CaAl2O4-II: calculated and measured properties

### Heat capacity at 300 K
| source | value | notes |
|---|---|---|
| r2SCAN, quasi-harmonic to first order, at constant pressure, with the electrons' part, if any | 121.1 J/(K mol CaAl2O4) | calculated |
| experiment | 120.8 J/(mol K) | heat capacity, 298.15 K |
| experiment | 120.6 J/(mol K) | heat capacity, 298 K |
| experiment | 118 J/(mol K) | heat capacity, powder, 298 K, adiabatic calorimetry |
| experiment | 120.5 J/(mol K) | heat capacity, 300 K |

### Formation energy
| source | value | notes |
|---|---|---|
| DFT (r2SCAN) | -3.316 eV/atom | calculated |
| hybrid DFT (HSE06) | -3.161 eV/atom | calculated |
| SCAN | -3.36 eV/atom | calculated |
| r2SCAN+rVV10 | -3.354 eV/atom | calculated |
| HSEsol | -3.227 eV/atom | calculated |
| r2SCANh | -3.34 eV/atom | calculated |
| DFT-PBEsol | -3.081 eV/atom | calculated |
| experiment | -2326.3 kJ/mol, or -3.4444 eV/atom | formation enthalpy, 298.15 K |
| experiment | -2320 kJ/mol, or -3.44 eV/atom | formation enthalpy, 298 K, thermochemical tables |
| experiment | -2323 kJ/mol, or -3.439 eV/atom | formation enthalpy, monoclinic |

### Density
| source | value | notes |
|---|---|---|
| SCAN | 3.03 g/cm³ | calculated |
| HSEsol | 3.06 g/cm³ | calculated |
| DFT (r2SCAN) | 3 g/cm³ | calculated |
| r2SCANh | 3.02 g/cm³ | calculated |
| DFT-PBEsol | 3.02 g/cm³ | calculated |
| r2SCAN+rVV10 | 3.04 g/cm³ | calculated |
| hybrid DFT (HSE06) | 2.98 g/cm³ | calculated |
| experiment | 2.98 g/cm³ | - |
| experiment | 2945 kg/m³, or 2.945 g/cm³ | X-ray |

### Thermal expansion at 300 K
| source | value | notes |
|---|---|---|
| r2SCAN, quasi-harmonic to first order | 8.7 10⁻⁶/K | calculated |
| DFT (r2SCAN) | 9.3 10⁻⁶/K | calculated |
| experiment | 6.8 10⁻⁶/K | 273 to 1473 K |
| experiment | 6.5 10⁻⁶/K | 273 to 1073 K |

### Volume
| source | value | notes |
|---|---|---|
| DFT-PBEsol | 12.43 Å³/atom | calculated |
| r2SCANh | 12.41 Å³/atom | calculated |
| SCAN | 12.38 Å³/atom | calculated |
| DFT (r2SCAN) | 12.48 Å³/atom | calculated |
| r2SCAN+rVV10 | 12.34 Å³/atom | calculated |
| hybrid DFT (HSE06) | 12.58 Å³/atom | calculated |
| HSEsol | 12.24 Å³/atom | calculated |
| experiment | 12.76 Å³/atom | diffraction |
| experiment | 12.73 Å³/atom | diffraction |